Computed values

We ran r2SCAN+rVV10 on SrMg$_2$P$_2$ in P-3m1, #164 and found that its B$_0$ is 60 GPa. We ran r²SCAN on Ta$_2$SiH in I4/mcm, #140 and found that its volume per atom is 12.4 A^3/atom. We ran r²SCAN on Hf3Zr2Rh3 in Immm and found that its average Bader volume of Hf is 14.8 Å^3, its average Bader volume of Zr is 17.3 Å^3 and its average Bader volume of Rh is 22.6 Å^3. We ran r2SCAN+rVV10 with HSE06 band edges on substitutional fluorine on the oxygen site in AgVO$_3$·H$_2$O in Pnma, #62 (Wyckoff position 4c at (0.45, 0.25, 0.84)) (remark: further charges may be stable) and found that its trap level E$_t$ − E$_v$ (0/+) is 1.46 eV and its donor ionization energy (0/+) is 1.87 eV. We ran r²SCAN on Cd2OS in P3m1 and found that its electric field gradient (EFG) V$_{zz}$ at oxygen nuclei is -1.83 ×10²¹ V/m², its electric field gradient asymmetry η at the oxygen nucleus is 0.00, its O quadrupolar coupling constant C$_Q$ (absolute value) is 1.13 MHz, its highest O NQR frequency is 0.340 MHz, its electric field gradient (EFG) V$_{zz}$ at sulfur nuclei is 5.50 ×10²¹ V/m² and its electric field gradient asymmetry η at the sulfur nucleus is 0.00. When RhGeTe in Pbca, #61 is calculated with r²SCAN, the electric field gradient (EFG) V$_{zz}$ at rhodium nuclei is 2.59 ×10²¹ V/m², the electric field gradient asymmetry η at the rhodium nucleus is 0.77, the electric field gradient (EFG) V$_{zz}$ at germanium nuclei is -19.7 ×10²¹ V/m², the electric field gradient asymmetry η at the germanium nucleus is 0.13, the Ge quadrupolar coupling constant C$_Q$ (absolute value) is 93.2 MHz and the highest Ge NQR frequency is 15.5 MHz. We ran r²SCAN on MgPd$_9$Sb$_2$ in P4/mmm, #123 and found that its Sb quadrupolar coupling constant C$_Q$ (absolute value) is 6.59 MHz and its highest Sb NQR frequency is 1.98 MHz. We ran r²SCAN on the (101) surface of Sc2Mg2CuAu2Zn in P-4m2 (ending in CuZn over 2 Sc and, on the other side, ending in 2 Mg over 2 Au) and found that its surface energy averaged over both terminations is 1.29 J m-2 and its half the trace of the mean surface stress tensor (tensile positive) is 0.5 N/m. When a film of Na(110) on B-ended ZrB$_2$(0001) is calculated with r2SCAN+rVV10, the ideal work of separation is 2.38 J m-2, the work of adhesion (limited to the metal's work of cohesion) is 0.53 J m-2, the Young contact angle θ$_Y$ is 0 ° and the interfacial distance is 1.99 angstrom. We ran r²SCAN on Sc$_8$CN$_3$S$_4$ in R-3m, #166 and found that its B$_0$ is 143 GPa. We ran r²SCAN on Ni$_3$VTe$_2$Se$_2$ in Cmm2, #35 and found that its saturation magnetisation μ_0M_s is 0.18 T and its spin polarization P at the Fermi energy is -26 %. When InAg$_2$Bi in Pmmn, #59 is calculated with PBEsol, the electronic DOS in a window of about ±0.2 eV centered on the Fermi energy is 0.361 states/eV per atom. We ran r2SCAN+rVV10 on C9H11FN2O5 in P21 and found that its energy above the convex hull is 245 meV per atom, its crystal binding energy relative to isolated atoms is 4.78 eV atom⁻¹ and its theoretical density is 1.70 g/cm³. We ran LDA on USbTe in P4/nmm, #129 and found that its electronic DOS in a window of about ±0.2 eV centered on the Fermi energy is 2.779 states/eV per atom, its DOS spin polarization near E$_F$ is 89.73 % and its largest local magnetic moment (spin contribution) is 2.259 μ_B. In experiments on it, the ordered moment is 1.93 μB (tetragonal P4/nmm, single crystal, for U, magnetization). We ran r2SCAN+D4 on beta-silver telluride in P2$_1$/c, #14 and found that its formation energy from the elements is -0.09 eV atom⁻¹. As measured, it has a formation enthalpy of -36 kJ/mol (298.15 K). We ran r²SCAN on CuNi9O10 in P-1 and found that its rigidity modulus is 89 GPa and its tensile modulus is 235 GPa. When C$_{18}$H$_{17}$N$_3$S$_2$ in P2$_1$, #4 is calculated with r2SCAN+rVV10, the formation energy from the elements is 0.01 eV atom⁻¹. We ran r2SCAN + spin-orbit coupling on BaAuP in P6$_3$/mmc, #194 (remark: The undoped crystal's own electrons and holes change the coefficient by 10 μV/K or more up to 10²⁰ per cm³ at 300 K, up to 10²⁰ at 600 K and up to 10²⁰ at 900 K, and the second set's often at heavier doping and lower temperature too. Those values, of which some even have their sign reversed, hang on the overlap, and on giving electrons and holes the same relaxation time. r2SCAN can close a real gap) and found that its a-axis Seebeck coefficient α$_a$ (undoped, T = 300 K) is -23 uV/K, its a-axis Seebeck coefficient α$_a$ (undoped, T = 600 K) is -26 uV/K, its a-axis Seebeck coefficient α$_a$ (undoped, T = 900 K) is -20 uV/K, its intrinsic Seebeck coefficient along the c axis at 300 K is -53 uV/K, its intrinsic Seebeck coefficient along the c axis at 600 K is -94 uV/K and its intrinsic Seebeck coefficient along the c axis at 900 K is -124 uV/K. We ran rVV10 on CdI2-type germanium diiodide in P-3m1, #164 (+1.5% (0001) biaxial strain, out-of-plane dimension fixed) and found that its total energy per atom referenced to zero strain is 2.673 meV per atom and its avg. in-plane stress (+ = tension) is 0.755 GPa. We ran r²SCAN on zinc orthoarsenite in Pbam, #55 and found that its root-mean-square displacement of Zn along one axis at 298 K is 0.108 angstrom, its root-mean-square displacement of As along one axis at 298 K is 0.103 angstrom and its root-mean-square displacement of O along one axis at 298 K is 0.126 angstrom. We ran PBEsol on Sc$_3$In$_2$N$_5$ in Immm, #71 (+3% equibiaxial strain in (100)) and found that its total energy per atom referenced to zero strain is 26.58 meV per atom and its avg. in-plane stress (+ = tension) is 11.58 GPa. We ran PET-OMat-S (machine-learned potential) on Ta$_3$Co in P4/mmm, #123 and found that its lowest Γ-point phonon frequency excluding acoustic modes (imaginary reported as negative) is 94.06 cm^-1. When the (110) surface of V6GeP in Pm-3 is calculated with r²SCAN, the surface energy σ is 2.50 J m-2. When Cr$_2$Mo$_4$O$_9$ in P-3c1, #165 is calculated with HSE06, the maximum on-site magnetic moment is 2.38 μ_B and the saturation magnetisation μ_0M_s is 0.00 T. When Ag in Fm-3m is calculated with r2SCAN0, the volume per atom is 17.4 A^3/atom. Experiment gives it a volume of 17.06 Å³/atom (diffraction). We ran r²SCAN on Pd2PtAu in P4/mmm and found that its lowest Γ-point phonon frequency excluding acoustic modes (imaginary reported as negative) is 69.56 cm^-1. When BaSrZn2 in R3m is calculated with SOGGA, the electronic DOS in a window of about ±0.2 eV centered on the Fermi energy is 0.884 states/eV per atom and the average electron speed at the Fermi level is 2.654 10⁵ m/s. When CsRbAuP in P21/m is calculated with r2SCAN+rVV10 shifted to the HSE06 gap, the calculated onset–gap separation (E$_{onset}$ − E$_{gap}$) is 0.22 eV, the photon energy at which the direct absorption coefficient reaches 10 μm⁻¹ is 2.26 eV, the direct-transition absorption coefficient α(589 nm) is 3.1 per μm and the ideal solar cell efficiency for a 0.5 μm thick absorber with direct absorption only is 24.5 %. When Ca$_4$AuSn$_3$ in Pmm2, #25 is calculated with r²SCAN, the interband ε$_2$ at 0.5 eV is 24, the interband ε$_2$ at 0.75 eV is 14, the interband ε$_2$ at 1 eV is 20, the interband ε$_2$ at 1.25 eV is 13, the interband ε$_2$ at 1.5 eV is 14 and the interband ε$_2$ at 2 eV is 13. We ran r²SCAN on a (10-1)-oriented surface of AgCu$_2$O$_2$(SO$_4$)$_2$ in C2/m, #12 (outermost layer a half layer of Ag, subsurface O) and found that its surface energy σ is 0.15 J m-2. When antimony trioxide in Pccn, #56 is calculated with r²SCAN, the average high-frequency dielectric constant is 4.777 and the zero-frequency electronic refractive index (directional average) is 2.186. Experimentally, it has a refractive index of 2.35 (orthorhombic, at 589 nm). We ran r²SCAN on Zr3Ni2Pd2Sb4 in Pm and found that its stiffness coefficient c$_{11}$ is 146 GPa, its stiffness coefficient c$_{12}$ is 86.4 GPa, its stiffness coefficient c$_{13}$ is 79.2 GPa, its stiffness coefficient c$_{22}$ is 152 GPa, its stiffness coefficient c$_{23}$ is 98.4 GPa and its stiffness coefficient c$_{33}$ is 206 GPa.